Simulation summary

hexagonal ZrP (P63/mmc); r2SCAN meta-GGA; intrinsic resistivity at 300 K: 30.0 μΩ·cm
Au3In (P63/mmc); DFT (PBEsol); intrinsic resistivity at 300 K: 11.6 μΩ·cm
MgZnInSn (P3m1); DFT (PBEsol); intrinsic resistivity at 300 K: 24.0 μΩ·cm
YHf$_{3}$Ir$_{2}$ (Fmm2); r2SCAN meta-GGA; intrinsic resistivity at 300 K: 87.9 μΩ·cm
NbMoCu$_{6}$ (P4/mmm); DFT (PBEsol); intrinsic resistivity at 300 K: 36.6 μΩ·cm
Y$_{3}$CoAl$_{3}$Si$_{2}$ (P$\bar{6}$2m); DFT (PBEsol); intrinsic resistivity at 300 K: 32.7 μΩ·cm
Lu$_{3}$SnC (Pm$\bar{3}$m); r2SCAN meta-GGA; intrinsic resistivity at 300 K: 29.0 μΩ·cm
SrPtSb (P$\bar{6}$m2); PBEsol + SOC; intrinsic resistivity at 300 K: 28.0 μΩ·cm
Y$_{2}$Ni$_{2}$Si (Immm), on the lattice of Sc2Ni2Si; DFT (PBEsol); intrinsic resistivity at 300 K: 26.2 μΩ·cm
Ti2HfNbC4 (P4mm); r2SCAN meta-GGA; intrinsic resistivity at 300 K: 20.7 μΩ·cm
Zr$_{2}$NbIn (P4/mmm); DFT (PBEsol); intrinsic resistivity at 300 K: 43.1 μΩ·cm
Mo$_{6}$IrPt (P4/mmm); DFT (PBEsol); intrinsic resistivity at 300 K: 17.6 μΩ·cm
Hf4ZnP (I422); r2SCAN meta-GGA (remark: doubtful); intrinsic resistivity at 300 K: 61.3 μΩ·cm
Hf2CBi (R-3m); r2SCAN meta-GGA; intrinsic resistivity at 300 K: 26.5 μΩ·cm
ZrNb$_{2}$Mo$_{3}$ (P4/mmm), on the lattice of TiNb2Mo3; DFT (PBEsol); intrinsic resistivity at 300 K: 7.2 μΩ·cm
MnFe5Al6 (Cmmm); DFT (PBEsol); intrinsic resistivity at 300 K: 43.0 μΩ·cm
HfTaNbC$_{3}$ (P3m1), -1.2% biaxial strain in the (11-20) plane; r2SCAN meta-GGA; intrinsic resistivity at 300 K: 22.8 μΩ·cm
TiNb3V8 (P3m1); r2SCAN meta-GGA; intrinsic resistivity at 300 K: 120.0 μΩ·cm
V$_{2}$RhC (R$\bar{3}$m); r2SCAN meta-GGA; intrinsic resistivity at 300 K: 25.3 μΩ·cm
Ti3ZnGa3Ge2 (P-62m); DFT (PBEsol) (remark: doubtful); intrinsic resistivity at 300 K: 80.4 μΩ·cm
MgZr$_{3}$Cu$_{2}$NiAl$_{2}$ (Amm2); r2SCAN meta-GGA; intrinsic resistivity at 300 K: 67.8 μΩ·cm
RuAuZn$_{2}$ (Fm$\bar{3}$m); r2SCAN meta-GGA; intrinsic resistivity at 300 K: 5.2 μΩ·cm
ZrNbCSi (P$\bar{3}$m1); DFT (PBEsol); intrinsic resistivity at 300 K: 24.3 μΩ·cm
CaTiCu$_{2}$Ge (I$\bar{4}$m2), on the lattice of CaTiIr2Ge; r2SCAN meta-GGA (remark: doubtful); intrinsic resistivity at 300 K: 124.6 μΩ·cm
PtPd2NiGe2 (P-4m2); r2SCAN meta-GGA; intrinsic resistivity at 300 K: 26.7 μΩ·cm
YRhZn (Cmcm); r2SCAN meta-GGA; intrinsic resistivity at 300 K: 25.0 μΩ·cm
B2 NiIn; r2SCAN meta-GGA; intrinsic resistivity at 300 K: 8.7 μΩ·cm
Y$_{2}$PdPt$_{3}$Al$_{2}$ (P3m1); PBEsol + SOC; intrinsic resistivity at 300 K: 22.0 μΩ·cm
V$_{3}$Ag (Cmmm), on the lattice of V3Zn; DFT (PBEsol); intrinsic resistivity at 300 K: 23.4 μΩ·cm
Ba2AuCu (Amm2); DFT (PBEsol); intrinsic resistivity at 300 K: 33.2 μΩ·cm
AlB2-type VB2 (P6/mmm); r2SCAN meta-GGA; intrinsic resistivity at 300 K: 8.0 μΩ·cm; vs observed: resistivity 13 μΩ cm (295 K, handbook value)
ScTiSnN (P$\bar{6}$m2); DFT (PBEsol); intrinsic resistivity at 300 K: 23.8 μΩ·cm